ZrTa2MoSi2 in Cm; mBEEF; density of states within about 0.2 eV of the Fermi energy 0.577 states/eV per atom
L12 Pt$_3$Co; rev-vdW-DF2; μ$_{spin}$(Co) 1.97 Bohr magnetons; μ$_{spin}$(Pt) 0.32 Bohr magnetons; vs measured: ordered moment 1.64 μB (for Co, polarized neutron diffraction), ordered moment 0.26 μB (L1_2 ordered, for Pt, bulk, chemically ordered, polarized neutron scattering)